Simulation summary

At the rVV10 level, Cl in Pbca (at 8 GPa) (remark: doubtful: it relaxed to a cell whose proportions differ from the given one's by over 8%) shows an average volume per atom of 20.1 A^3/atom. As measured, Cl (Cmce) at ambient pressure has a volume of 29.12 Å³/atom (160 K, diffraction). At the r²SCAN level, TiNbN2 in P63/mmc shows an average volume per atom of 10.1 A^3/atom. According to PET-OMAD-S (machine-learned potential), CuO3Sr2 in Immm, No. 71 ((010) plane strained biaxially by -2%) has an average volume per atom of 13.8 A^3/atom. In experiments on unstrained CuO3Sr2 (Immm), the volume is 14.54 Å³/atom (diffraction). According to GGA-PBEsol, AgAuLa4Sn4 in Cm, No. 8 has an average volume per atom of 27.3 A^3/atom. At the r²SCAN+rVV10 level, BaLa2P in R-3m shows an average volume per atom of 40.2 A^3/atom. At the r²SCAN level, La6Co2Ag in Immm shows an average volume per atom of 28.4 A^3/atom. At the r²SCAN level, Se5Ti3 in P-1, No. 2 shows an average volume per atom of 21.2 A^3/atom. At the r²SCAN+SOC level, Cu3Hg2Pd in P-3m1, No. 164 shows an average volume per atom of 15.0 A^3/atom. According to r²SCAN+rVV10, CdCsNpSe3 in Cmcm, No. 63 has an average volume per atom of 32.3 A^3/atom. At the PET-OMAD-S (machine-learned potential) level, Ca2MoO5 in C2, No. 5 (pressure: 9 GPa) shows an average volume per atom of 13.4 A^3/atom. At the vdW-DF2 level, AsSc4Se3 in Cmmm, No. 65 ((001) plane strained biaxially by +2%) shows an average volume per atom of 22.8 A^3/atom. According to r²SCAN, Ba2NiPt6Si in R-3m, No. 166 has an average volume per atom of 20.6 A^3/atom. At the r²SCAN level, NiRu in Pmmn, No. 59 shows an average volume per atom of 12.1 A^3/atom. According to r²SCAN, Fe2GeNb2Si in Pmc21, No. 26 has an average volume per atom of 14.3 A^3/atom. At the r²SCAN+rVV10 level, B11BaCNa in P4mm, No. 99 shows an average volume per atom of 10.3 A^3/atom. According to rVV10, C10H14O4Pt in P-1, No. 2 ((001) plane strained biaxially by -0.5%) has an average volume per atom of 9.1 A^3/atom. Experiment gives unstrained C10H14O4Pt (P-1) a volume of 9.54 Å³/atom (200 K, diffraction). According to r²SCAN, AlCdNO in Pmc21, No. 26 has an average volume per atom of 12.8 A^3/atom. At the r²SCAN level, MgZrNi2 in P4/mmm (P4/mmm order with 67% unlike pairs) shows an average volume per atom of 15.0 A^3/atom. According to r²SCAN, Au3PdZn in P-1, No. 2 has an average volume per atom of 16.2 A^3/atom. According to HSE, Ag2InSb in R-3m, No. 166 (remark: doubtful: it relaxed to a cell whose proportions differ from the given one's by over 8%) has an average volume per atom of 22.4 A^3/atom. At the r²SCAN level, BaCaO6Ti2 in I4mm, No. 107 shows an average volume per atom of 12.5 A^3/atom. According to r²SCAN+U, CrGaNiO4 in P4122, No. 91 has an average volume per atom of 10.1 A^3/atom. According to r²SCAN, AtCsO3 in R3m, No. 160 has an average volume per atom of 19.5 A^3/atom. At the GGA-PBEsol level, InSTe in Cmcm, No. 63 (pressure: 1.5 GPa) shows an average volume per atom of 24.9 A^3/atom.